Crystal & Symmetry & Method & E_above_hull [meV/atom] & Cohesive energy (E$_{coh}$) [eV/atom] & Electronic density of states at the Fermi level N(E$_F$) [per eV per atom] & γ$_{band}$ [mJ/(mol K²)] & Density [g/cm3] & SOC-corrected formation energy [eV/atom] & lab value \\
\hline
SrCu$_2$Sb$_2$ (strontium copper antimonide) & C2/m, no. 12 & r2SCAN & 7 & 3.43 & 0.15 & 1.85 & 6.70 & -0.494 & SrCu2Sb2 (P4/nmm): Sommerfeld coefficient = 3.9 mJ/(mol K²) (below 3.5 K, by relaxation calorimetry, on a single crystal) \\
Sr$_2$Pt$_6$Ge$_3$ (strontium platinum germanide) & P$\bar{6}$2m, no. 189 & r2SCAN & 84 & 5.20 & 0.40 & 10.4 & 12.25 & -0.682 & - \\
Ta-Nb-Be compound Ta$_2$NbBe$_9$ & R$\bar{3}$m, no. 166 & r2SCAN & 0.0 & 4.98 & 0.25 & 7.1 & 7.11 & -0.275 & - \\
Pd-Pt-Ga compound Pd$_7$Pt$_2$Ga$_2$ & Imm2, no. 44 & r2SCAN & 32 & 4.50 & 0.60 & 15.6 & 12.7 & -0.342 & - \\